Simulation summary

Q: What does r²SCAN give for EuTiF₆ (Fm3̄m, #225)?
A: The site-projected magnetic moment of Eu is 6.52 Bohr magnetons and the site-projected magnetic moment of Ti is 0.22 Bohr magnetons.

Task: estimate the r²SCAN result for MnCoB₂ (Pmc2₁, #26).
Answer: site-projected magnetic moment of Mn 2.19 Bohr magnetons and site-projected magnetic moment of Co 0.23 Bohr magnetons

Q: What does r²SCAN give for LiRuO2 (Pnnm)?
A: The site-projected magnetic moment of Ru is 0.10 Bohr magnetons.

As measured, Ni0.5Pt0.5 (alloy, Fm-3m) has an ordered moment of 0.28 μB (for Ni, magnetic diffuse neutron scattering) and an ordered moment of 0.17 μB (for Pt, magnetic diffuse neutron scattering).
Task: estimate the r²SCAN result for NiPt (Cmcm).
Answer: site-projected magnetic moment of Ni 1.05 Bohr magnetons and site-projected magnetic moment of Pt 0.37 Bohr magnetons

Q: What does r²SCAN give for Cs₂LiAgF₆ (P3̄m1, #164)?
A: The site-projected magnetic moment of Ag is 0.92 Bohr magnetons and the site-projected magnetic moment of F is 0.17 Bohr magnetons.

Q: What does r²SCAN give for Ba₄AgIn (P4/mmm, #123)?
A: The site-projected magnetic moment of Ag is 0.04 Bohr magnetons and the site-projected magnetic moment of In is 0.19 Bohr magnetons.

Task: estimate the r²SCAN+rVV10 result for C₂₈H₂₄CoN₁₈ (P1̄, #2).
Answer: site-projected magnetic moment of Co 2.59 Bohr magnetons

Q: What does r²SCAN give for Na2HgPuO6 (Pnnm)?
A: The site-projected magnetic moment of Hg is 0.05 Bohr magnetons and the site-projected magnetic moment of Pu is 1.01 Bohr magnetons.

Q: What does r²SCAN give for La₂Nb₂O₅Se₂ (I4/mmm, #139)?
A: The site-projected magnetic moment of Nb is 0.30 Bohr magnetons.

Task: estimate the r²SCAN result for ZrTi₆Ge₄ (R3̄m, #166).
Answer: site-projected magnetic moment of Zr -0.07 Bohr magnetons and site-projected magnetic moment of Ti 0.47 Bohr magnetons

Q: What does r²SCAN give for VMnAs₂ (Pnnm, #58)?
A: The site-projected magnetic moment of V is 1.75 Bohr magnetons, the site-projected magnetic moment of Mn is 3.70 Bohr magnetons and the site-projected magnetic moment of As is -0.15 Bohr magnetons.

Q: What does r²SCAN+U give for CaNpO₄ (C2/m, #12)?
A: The site-projected magnetic moment of Np is 0.98 Bohr magnetons.